Calculated properties

[r2SCAN+rVV10 shifted to the HSE06 gap] IrCs2Br2F4 in I4/mmm: refractive index at 589 nm (across c) = 1.73, refractive index at 589 nm (along c) = 2.06
[r2SCAN] Mg3Al4Mo(HPO4)4(PO4)4·8H2O in P1: formation energy = -2.04 eV per atom
[r2SCAN+U] Mo2Y2O7 in I4_1/a: rms displacement along one axis at 0 K (Y) = 0.039 Å, rms displacement along one axis at 0 K (Mo) = 0.031 Å, rms displacement along one axis at 0 K (O) = 0.056 Å
[vdW-DF-cx] palladium: spin moment of Pd = 0.09 μB
[rMS-RPBEl] Ti2Ni in I4/mmm, +1.2% biaxial strain in the (001) plane: volume = 14.7 Å³ per atom [experimental value: unstrained Ti2Ni (Fd-3m): volume 14.94 Å³/atom (diffraction)]
[HSE06] Y2Mo4O15 in P21/c, (010) surface, ending in O over O, O, Mo, O and O, from the bulk band edges: surface ionization energy = 9.77 eV
[r2SCAN] ordered YSe0.5S0.5 in R3m: permittivity at 633 nm (ε1) = -9.2, permittivity at 633 nm (ε2) = 13
[r2SCAN] YNiPd in Imma: reflectance (450 nm) = 57 %, reflectance (550 nm) = 63 %, reflectance (633 nm) = 65 %, reflectance (650 nm) = 64 %
[r2SCAN] Sn4AuRb3 in Pmmn: strongest infrared line = 66 cm-1, strongest infrared line's intensity = 68.7 km/mol, total infrared intensity = 262 km/mol, highest polar longitudinal frequency = 183 cm-1
[r2SCAN] ZnRuSr2N in P4/mmm: mean Bader charge (Sr) = 1.32 e, mean Bader charge (Ru) = -0.37 e, mean Bader charge (Zn) = -0.87 e, mean Bader charge (N) = -1.41 e
[r2SCAN+rVV10] Sn3SbAs2 in Fmm2: colour CIELAB (L*) = 86, colour CIELAB (a*) = -2, colour CIELAB (b*) = -2, colour CIELAB (C*) = 3
[HSE06] ordered PbTe0.75S0.25 in P4/mmm: theoretical least direct gap = 0.55 eV, theoretical band gap with spin-orbit coupling = 0.00 eV
[r2SCAN] Fr3K(SeO3)2 in P-3m1: theoretical least direct gap = 4.56 eV, theoretical band gap with spin-orbit coupling = 4.51 eV, theoretical least direct gap with spin-orbit coupling = 4.54 eV
[r2SCAN with HSE06 band edges] film of Ru3Tc on amorphous ZrO2 (remark: a learned potential made the glass; doubtful): hole barrier = 3.534 eV
[r2SCAN] ZnCa2BaS4 in Cmcm: quadrupole coupling size (Ca) = 1.30 MHz, highest NQR line (Ca) = 0.279 MHz, field gradient Vzz (Zn) = -2.35 ×10²¹ V/m², field gradient's asymmetry (Zn) = 0.33, quadrupole coupling size (Zn) = 6.93 MHz, highest NQR line (Zn) = 2.04 MHz
[PBEsol] Cu5W in P-62m: resistivity at 300 K = 23.9 μΩ cm